DFT results

r²SCAN gives Ag2ScBO4 (I-4, No. 82) (shear strain of +1.2% between the [100] and [001] directions) an ε_s of 10.5.
GFN1-xTB (tight binding) predicts that fcc Cu (+1% axial strain in the [001] direction) has a volume per atom of 14.0 Å³/atom. When unstrained Cu (Fm-3m) is measured, the volume is 11.49 Å³/atom (180 K, diffraction).
r²SCAN predicts that NbRuIn2Sn3 (Pmm2, No. 25) has a net magnetization of 0.00 Bohr magnetons per atom.
r²SCAN + SOC gives electrons in the conduction band of 9R-BaSiO3 a Seebeck coefficient at 300 K and a carrier concentration of 1e+18 cm⁻³ of -390 μV/K, a Seebeck coefficient at 300 K and a carrier concentration of 1e+19 cm⁻³ of -200 μV/K and a Seebeck coefficient at 300 K and a carrier concentration of 1e+20 cm⁻³ of -64 μV/K.
SevenNet-0 (machine-learned potential) gives the paramontroseite VO2 (1 0 0) surface (9.3 Å thin film) a surface energy of 0.55 J/m².
r²SCAN gives SrCuTeO6 (P312, No. 149) a strontium phonon band centre of 124 cm⁻¹, a copper phonon band centre of 295 cm⁻¹, a tellurium phonon band centre of 236 cm⁻¹ and an oxygen phonon band centre of 439 cm⁻¹.
r²SCAN predicts that VNi5Ir6 (Immm, No. 71) has a net spin magnetic moment including spin–orbit interaction of 1.15 μB per formula unit.
r²SCAN predicts that MgPd2Ga2 (P4/mbm, No. 127) has a C11 of 188 GPa, a C12 of 94.4 GPa, a C13 of 101 GPa, a C33 of 159 GPa, a C44 of 57.5 GPa and a C66 of 47.2 GPa.
GGA-PBEsol predicts that SrCa2Tl2As4 (C2/m) has a lowest optical phonon frequency at Γ (imaginary shown as negative) of 41.56 cm⁻¹.
r²SCAN gives Mg5ZrRh6 (Cmmm, No. 65) a reflectance at a wavelength of 450 nm of 51 %, a reflectance at a wavelength of 550 nm of 54 %, a reflectance at a wavelength of 633 nm of 55 % and a reflectance at a wavelength of 650 nm of 55 %.
r²SCAN predicts that Sr3V2O8 (R-3m, No. 166) (+3% equibiaxial strain in (10-10)) has a strain energy of 12.45 meV atom⁻¹ and an average in-plane stress (tensile positive) of 4.344 GPa.
r²SCAN with HSE06 band edges gives a N dopant on a Sb site (N_Sb) in half-Heusler ScPtSb (remark: further charges may be stable) a charge-state transition level (-1/-2) referenced to the VBM of 0.27 eV, a charge-state transition level (-1/-2) under the CBM of 0.67 eV, a charge-state transition level (-2/-3) referenced to the VBM of 0.46 eV, a charge-state transition level (-2/-3) under the CBM of 0.48 eV, a charge-state transition level (-3/-4) referenced to the VBM of 0.55 eV and a charge-state transition level (-3/-4) under the CBM of 0.39 eV.
r²SCAN with the coupling to phonons predicts that Ti8C2N3 (C2/m) has a r2SCAN electronic specific heat coefficient γ, including any spin-orbit correction of 21.27 mJ/(mol K²).
r²SCAN gives Na2ScPaS4 (P2/m, No. 10) a volume per atom of 21.6 Å³/atom.
r²SCAN gives Mn4NiPt3 (I4/mmm, No. 139) a bulk elastic modulus of 175 GPa.
r²SCAN gives Ta6MoCr (I4/mmm, No. 139) a C11 of 284 GPa, a C12 of 145 GPa, a C13 of 151 GPa, a C33 of 292 GPa, a C44 of 76.0 GPa and a C66 of 71.3 GPa.
r²SCAN predicts that Ta4W5 (P-3m1) has an interband part of Im ε(ω) at a photon energy of 3 eV of 18 and an interband part of Im ε(ω) at a photon energy of 5 eV of 18.
r²SCAN predicts that L12 Fe3Ga (Pm-3m, No. 221) has an optical absorption per unit volume of a small spherical particle in water between 400 and 700 nm of 15 μm²/μm³ and an optical absorption per unit volume of a small spherical particle in water between 700 and 1350 nm of 2.8 μm²/μm³.
r²SCAN predicts that Th2N2Se (P-3m1, No. 164) has a distance to the convex hull of 0.0 meV atom⁻¹, a cohesive energy E_c of 7.00 eV/atom, a ρ of 9.32 g/cm3 and a formation enthalpy with spin-orbit coupling of -2.202 eV/atom. As measured, Th2N2Se (P-3m1) has a density of 9.43 g/cm³ (Ce2O2S type, X-ray density, X-ray diffraction).
GGA-PBEsol gives CsAgMgTe2 (I-4m2, No. 119) (+3% axial strain in the [100] direction) a lowest optical phonon frequency at Γ (imaginary shown as negative) of 42.02 cm⁻¹, an ε_∞ (isotropic average) of 6.319 and a mean long-wavelength refractive index of 2.514.
r²SCAN predicts that Y3Pd7Au2 (R-3m, No. 166) has a DOS at the Fermi level of 0.41 per eV per atom.
r²SCAN predicts that Eu-151 Moessbauer spectrometry of EuAu5Ga (I-4m2, No. 119) has a Eu Mössbauer isomer shift with respect to EuF3 of -8.9 mm/s, an electric quadrupole interaction parameter eQV_zz for europium of -3.99 mm/s, a main component V_zz of the EFG tensor at Eu of -3.18 ×10²¹ V/m² and a η_Q(Eu) of 0.00.
G0W0@HSE06 gives BaHgS2 (Pmc21, No. 26) (after r2SCAN+rVV10 structural relaxation) a calculated minimum direct energy gap of 2.48 eV.
r²SCAN with HSE06 band edges predicts that Ge on the N site (Ge_N) in Ge2ON2 (Cmc21, No. 36) has a ZPL energy for hole capture by the -1 charge state of 2.39 eV, a d_FC (hole capture, initial charge state -1) of 0.72 eV, an average phonon energy ⟨ħω⟩ for hole trapping at a defect of charge -1 of 47 meV, a lower-bound estimate of the Huang–Rhys parameter S for hole trapping in charge state -1 of 15.4, a crossing-point barrier for nonradiative multiphonon hole capture by the center in charge state -1 of 0.97 eV and a PL peak position for radiative hole capture by the -1 charge state of 1.67 eV.